Reported measurements

Task: give the experimental result for LiGeBO4 (Fmm2, 28 atoms per cell, diffraction).
Answer: conventional cell volume 279.2 Å³, or 9.97 Å³ per atom

Q: What conventional cell volume has been measured for W2Zr (C15, Fd-3m, 24 atoms per cell)?
A: 442.6 Å³, or 18.44 Å³ per atom.

Q: What conventional cell volume has been measured for C7H6CuN4 (Cmcm, Z = 4, 298 K, diffraction)?
A: 789.4 Å³, or 10.96 Å³ per atom.

Task: give the experimental result for BaSnO3 (cubic perovskite, Pm-3m, Z = 1).
Answer: conventional cell volume 69.38 Å³, or 13.88 Å³ per atom

Task: give the experimental result for NdFeO3 (orthorhombic perovskite, Pnma, 20 atoms per cell, 300 K, Pnma setting, neutron powder diffraction).
Answer: conventional cell volume 236.4 Å³, or 11.82 Å³ per atom

Task: give the experimental result for GdNiB5O10 (P21/c, Z = 4, diffraction).
Answer: conventional cell volume 606 Å³, or 8.91 Å³ per atom

Task: give the experimental result for ZnPt (P4/mmm, Z = 1, diffraction).
Answer: conventional cell volume 28.79 Å³, or 14.40 Å³ per atom

Q: What conventional cell volume has been measured for NbB2 (AlB2 type, P6/mmm, 3 atoms per cell)?
A: 27.37 Å³, or 9.12 Å³ per atom.

Task: give the experimental result for KSmF4 (Pnma, Z = 4, diffraction).
Answer: conventional cell volume 362.4 Å³, or 15.10 Å³ per atom

Task: give the experimental result for SrTiO3 (cubic perovskite, Pm-3m, Z = 1, powder, XRD Rietveld refinement).
Answer: conventional cell volume 59.47 Å³, or 11.89 Å³ per atom

Q: What conventional cell volume has been measured for Te3P2O11 (P21/c, 64 atoms per cell, diffraction)?
A: 881.7 Å³, or 13.78 Å³ per atom.

Task: give the experimental result for Ni9Bi2S8 (bismutohauchecornite, P4/mmm, 19 atoms per cell).
Answer: conventional cell volume 287.9 Å³, or 15.15 Å³ per atom

Q: What conventional cell volume has been measured for Eu (Im-3m, 2 atoms per cell, 5 K, diffraction)?
A: 94.26 Å³, or 47.13 Å³ per atom.

Q: What conventional cell volume has been measured for CaFe4Al8 (ThMn12 type, I4/mmm, 26 atoms per cell, X-ray diffraction)?
A: 383 Å³, or 14.73 Å³ per atom.

Task: give the experimental result for NaMg3Al6(BO3)3Si6O18(OH)4 (tourmaline, R3m, hexagonal axes, Z = 3).
Answer: conventional cell volume 1595 Å³, or 9.85 Å³ per atom

Q: What conventional cell volume has been measured for CrSi2 (P6222, 9 atoms per cell, single crystal, XRD)?
A: 107.6 Å³, or 11.95 Å³ per atom.

Q: What conventional cell volume has been measured for K3Bi (LT, Na3As type, P63/mmc, 8 atoms per cell, phase stable below 673 K)?
A: 361.4 Å³, or 45.17 Å³ per atom.

Q: What conventional cell volume has been measured for CO2 (Pa-3, 12 atoms per cell)?
A: 177.5 Å³, or 14.79 Å³ per atom.

Task: give the experimental result for Ba2NaReO6 (cubic ordered perovskite, Fm-3m, Z = 4).
Answer: conventional cell volume 571 Å³, or 14.27 Å³ per atom

Task: give the experimental result for RbGe (cubic, P-43n, Z = 32).
Answer: conventional cell volume 2295 Å³, or 35.86 Å³ per atom

Q: What conventional cell volume has been measured for HoGa (Cmcm, Z = 4)?
A: 186.8 Å³, or 23.35 Å³ per atom.

Q: What conventional cell volume has been measured for NiHg2 (PtHg2 type, P4/mmm, Z = 1)?
A: 58.85 Å³, or 19.62 Å³ per atom.

Q: What conventional cell volume has been measured for AuAl2 (fluorite, Fm-3m, 12 atoms per cell)?
A: 217.3 Å³, or 18.11 Å³ per atom.

Q: What conventional cell volume has been measured for TiAl2 (I41/amd, 24 atoms per cell, powder, X-ray diffraction)?
A: 383.4 Å³, or 15.97 Å³ per atom.